Simulation summary

Li2PtAl (space group F-43m) was studied in PBEsol, where its cell parameter a equals 5.993 Å, its mass per unit volume equals 7.280 g/cm^3 and its nearest-neighbor distance averaged over all atoms equals 2.595 Å. In the lab, it shows a = 5.996 Å (diffraction).